formula; symmetry; case; experiment; method; mean atomic volume [Å^3/atom]
GeSi; P3̄m1; +2% isotropic strain within the (0001) plane; -; PBEsol; 22.0
zinc-blende mercury(II) selenide; -; at 4 GPa; HgSe (F-43m) at ambient pressure: volume 28.15 Å³/atom (diffraction); PBEsol; 27.2